Simulation summary

DFT-r2SCAN run on Mn₃Sb₂ (space group R3̄m) (remark: doubtful) finished: second-order elastic constant C44 = 40.67 GPa, Poisson's ratio (Voigt–Reuss–Hill average) = 0.244, isotropic aggregate VP = 3.523 km/s, aggregate shear-wave velocity VS = 2.049 km/s, θD from elastic constants = 250.7 K
PET-MAD-S 1.6 (machine-learned potential) run on Sc₂MgGe₂ (space group P4/mbm) finished: second-order elastic constant C44 = 69.93 GPa, Poisson's ratio (Voigt–Reuss–Hill average) = 0.213, isotropic aggregate VP = 5.974 km/s, aggregate shear-wave velocity VS = 3.609 km/s, θD from elastic constants = 443.0 K
DFT-PBEsol run on Zn₂PdTi (space group F4̄3m) finished: second-order elastic constant C44 = 87.37 GPa, Poisson's ratio (Voigt–Reuss–Hill average) = 0.385
DFT-PBEsol run on FeRbF₆ (space group R3̄m) finished: second-order elastic constant C44 = 4.03 GPa, largest single-site spin moment (m_max) = 2.239 μB, Poisson's ratio (Voigt–Reuss–Hill average) = 0.313, isotropic aggregate VP = 2.617 km/s, aggregate shear-wave velocity VS = 1.366 km/s, θD from elastic constants = 182.2 K
MACE-MPA-0 (machine-learned potential) run on Ir₂PdPtFe₆ (space group P4mm) (remark: not the ground state) finished: second-order elastic constant C44 = 114.0 GPa, Poisson's ratio (Voigt–Reuss–Hill average) = 0.305, isotropic aggregate VP = 4.706 km/s, aggregate shear-wave velocity VS = 2.494 km/s, θD from elastic constants = 349.7 K
DFT-r2SCAN run on RuNbLiGe (space group F4̄3m) finished: second-order elastic constant C44 = 116.7 GPa, Poisson's ratio (Voigt–Reuss–Hill average) = 0.300, isotropic aggregate VP = 6.025 km/s, aggregate shear-wave velocity VS = 3.220 km/s, θD from elastic constants = 443.2 K
PET-MAD-S 1.6+D3(BJ) (machine-learned potential) run on In2GaP2Sb (space group I-4m2) finished: second-order elastic constant C44 = 34.47 GPa, Poisson's ratio (Voigt–Reuss–Hill average) = 0.301, Vickers hardness (empirical model) = 4.263 GPa, isotropic aggregate VP = 4.401 km/s, aggregate shear-wave velocity VS = 2.346 km/s, θD from elastic constants = 263.2 K
DFT-PBEsol run on SnInAg (space group R3m) finished: second-order elastic constant C44 = 3.31 GPa
PET-OMat-S (machine-learned potential) run on LiAu₃La₄ (space group P4/mmm) finished: second-order elastic constant C44 = 14.64 GPa, Poisson's ratio (Voigt–Reuss–Hill average) = 0.338, isotropic aggregate VP = 2.745 km/s, aggregate shear-wave velocity VS = 1.357 km/s, θD from elastic constants = 149.6 K
MACE-MPA-0 (machine-learned potential) run on Pd₂Ta (space group I4/mmm) finished: second-order elastic constant C44 = 95.92 GPa, Poisson's ratio (Voigt–Reuss–Hill average) = 0.355
SevenNet-l3i5 (machine-learned potential) run on GaBiO₂S (space group P4mm) finished: second-order elastic constant C44 = 25.21 GPa, Poisson's ratio (Voigt–Reuss–Hill average) = 0.316, isotropic aggregate VP = 4.397 km/s, aggregate shear-wave velocity VS = 2.279 km/s, θD from elastic constants = 298.3 K
vdW-DF-C09 run on Cd₂Si (space group Fm3̄m) finished: second-order elastic constant C44 = 18.63 GPa, Poisson's ratio (Voigt–Reuss–Hill average) = 0.375, isotropic aggregate VP = 3.751 km/s, aggregate shear-wave velocity VS = 1.679 km/s, θD from elastic constants = 201.8 K
Stillinger-Weber (force field) run on Zn₇S₄Se₃ (space group R3m) finished: second-order elastic constant C44 = 29.31 GPa, Poisson's ratio (Voigt–Reuss–Hill average) = 0.334, isotropic aggregate VP = 5.205 km/s, aggregate shear-wave velocity VS = 2.600 km/s, θD from elastic constants = 314.1 K
PET-OMat-S (machine-learned potential) run on Li (lithium) (space group I4/mmm) (remark: doubtful) finished: second-order elastic constant C44 = 11.42 GPa, Poisson's ratio (Voigt–Reuss–Hill average) = 0.304, isotropic aggregate VP = 6.670 km/s, aggregate shear-wave velocity VS = 3.539 km/s, θD from elastic constants = 433.1 K [measured: Li (Im-3m): Poisson's ratio = 0.35 (298 K, Hill average of elastic constants measured by nanoindentation), longitudinal speed of sound = 5.48 km/s (polycrystal, 295 K, ultrasonic pulse-echo), transverse speed of sound = 2.8 km/s, Debye temperature = 344 K (calorimetric, limit T to 0 K)]
BEEF-vdW run on AgCuTlInTe4 (space group I-4) finished: second-order elastic constant C44 = 17.90 GPa, Poisson's ratio (Voigt–Reuss–Hill average) = 0.331, isotropic aggregate VP = 2.878 km/s, aggregate shear-wave velocity VS = 1.448 km/s, θD from elastic constants = 148.0 K
SevenNet-0 (machine-learned potential) run on Al₂InMg₉ (space group P4/mmm) finished: second-order elastic constant C44 = 7.34 GPa, Poisson's ratio (Voigt–Reuss–Hill average) = 0.401, isotropic aggregate VP = 4.605 km/s, aggregate shear-wave velocity VS = 1.870 km/s, θD from elastic constants = 226.5 K